Computed values

When VSb2 (vanadium diantimonide) (I4/mcm) ((110) biaxial strain, ε = -2%) is calculated with PBEsol+DMFT, the electronic specific heat coefficient Cel/T is 9.255 mJ/(mol K²).
We ran PBEsol+DMFT on LuCoGa5 (P4/mmm) and found that its electronic specific heat coefficient Cel/T is 4.501 mJ/(mol K²). Measurements on LuCoGa5 (P4/mmm) find a Sommerfeld coefficient of 5.999 mJ/(mol K²) (roughly, on a single crystal).
When CaRhP (P213) is calculated with PBEsol+DMFT, the electronic specific heat coefficient Cel/T is 1.587 mJ/(mol K²).
When Hf4VN4 (I4/m) is calculated with PBEsol+DMFT, the electronic specific heat coefficient Cel/T is 12.150 mJ/(mol K²).
When Rh2Al3 (I4/mmm) is calculated with PBEsol+DMFT, the electronic specific heat coefficient Cel/T is 7.150 mJ/(mol K²).
We ran PBEsol+DMFT on La2RuZn4 (P4/nmm) and found that its electronic specific heat coefficient Cel/T is 4.991 mJ/(mol K²).
When ordered Ta0.5Nb0.5P (Pc) is calculated with PBEsol+DMFT, the electronic specific heat coefficient Cel/T is 0.144 mJ/(mol K²).
When Pd4Ni3Ga (I4/mmm) is calculated with PBEsol+DMFT, the electronic specific heat coefficient Cel/T is 92.24 mJ/(mol K²).
When ZrVAg2Ga4 (P4mm) is calculated with PBEsol+DMFT, the electronic specific heat coefficient Cel/T is 34.464 mJ/(mol K²).
We ran PBEsol+DMFT on MoAg2 (Immm) and found that its electronic specific heat coefficient Cel/T is 21.885 mJ/(mol K²).
We ran PBEsol+DMFT on V3FeAl2C2 (P3m1) ((0001) biaxial strain, ε = +2%) and found that its electronic specific heat coefficient Cel/T is 61.224 mJ/(mol K²).
We ran PBEsol+DMFT on MoNiAs (P-62m) and found that its electronic specific heat coefficient Cel/T is 8.283 mJ/(mol K²).
We ran PBEsol+DMFT on Ti2TaAl5 (I4/mmm) and found that its electronic specific heat coefficient Cel/T is 15.392 mJ/(mol K²).
When ScFeSi (P4/nmm) is calculated with PBEsol+DMFT, the electronic specific heat coefficient Cel/T is 7.671 mJ/(mol K²).
We ran PBEsol+DMFT on TiFeSi2 (Fm-3m) (lattice fixed to that of MnFeSi2) and found that its electronic specific heat coefficient Cel/T is 32.800 mJ/(mol K²).
When W2CoNi (C2/m) is calculated with PBEsol+DMFT, the electronic specific heat coefficient Cel/T is 13.912 mJ/(mol K²).